compound, symmetry, case, method, remark, result, experiment
BaPuN2, P63/mmc, -, DFT (r2SCAN), -, interband imaginary permittivity ε″ at 3 eV 5.0; interband imaginary permittivity ε″ at 5 eV 6.9, -
NaOH·H2O, "Pca2_1, No. 29", -, r²SCAN+rVV10, -, volume per atom 8.6 Å^3/atom, -
TiMn2Rh3, "P4/mmm, No. 123", -, r²SCAN + SOC, -, MAE per unit volume -2.58 MJ/m³; magnetic anisotropy energy (MAE) -0.69 meV per magnetic atom, -
BiInS2, "P2_1/m, No. 11", -, r²SCAN+rVV10 shifted to the HSE06 gap, -, refractive index at 14° from [001] at a wavelength of 589 nm 3.70; refractive index at 589 nm for light polarized at 29° to a 3.80; refractive index along the b axis at 589 nm 3.79, -
YHf2Ga9, P4/mmm, -, DFT (r2SCAN), -, heat of formation -0.43 eV/atom, -
CdI2-type nickel(IV) oxide, -, -, r²SCAN+rVV10 with HSE06 band edges, -, Fermi-level limit for hole doping measured upward from the top of the valence band 1.27 eV; n-type doping limit below the CBM -0.80 eV, -
V1−xFex (x = 0.75), "Im-3m, No. 229", randomly substituted solid solution, DFT (r2SCAN), -, heat of formation -0.06 eV/atom, -
(10-10) strontium nickelate surface, "P6_3mc, No. 186", 4.6 Å film, DFT (r2SCAN), -, surface energy γ 0.75 J/m^2, -
indium(II) sulfide, "P-6m2, No. 187", -, r²SCAN and r²SCAN+rVV10, -, refractive index n_⊥ for polarisation normal to c 2.541; index of refraction for c-polarized light 2.415, -
AuGeAs, "C2, No. 5", -, r²SCAN + SOC, "The undoped crystal's own electrons and holes change the coefficient by 10 μV/K or more up to 10¹⁹ per cm³ at 600 K and up to 10²⁰ at 900 K, and the second set's often at heavier doping and lower temperature too. Those values hang on the gap, and on giving electrons and holes the same relaxation time. r2SCAN usually makes a gap too narrow. HSE06 gives these bands a gap of 0.46 eV", "intrinsic conductivity per unit relaxation time (σ/τ) along the best-conducting principal axis at T = 300 K 0.020 ×10¹⁸ per Ω m s; intrinsic conductivity per unit relaxation time (σ/τ) along the best-conducting principal axis at T = 600 K 0.92 ×10¹⁸ per Ω m s; intrinsic conductivity per unit relaxation time (σ/τ) along the best-conducting principal axis at T = 900 K 4.7 ×10¹⁸ per Ω m s; undoped electrical conductivity normalised by relaxation time τ (second principal axis, 300 K) 0.013 ×10¹⁸ per Ω m s; undoped electrical conductivity normalised by relaxation time τ (second principal axis, 600 K) 0.55 ×10¹⁸ per Ω m s; undoped electrical conductivity normalised by relaxation time τ (second principal axis, 900 K) 2.7 ×10¹⁸ per Ω m s", -
Na3AlF6, R3, -, DFT (r2SCAN), without LO-TO splitting, highest optical phonon frequency at Γ 581 cm^-1, "Na3AlF6 (P21/c): highest zone-centre phonon 608 cm⁻¹ (powder, 295 K, ATR infrared)"
sudburyite (palladium monoantimonide), -, -, PBEsol + SOC, -, median phonon energy weighted by contribution to the resistivity at 77 K 7.3 meV, -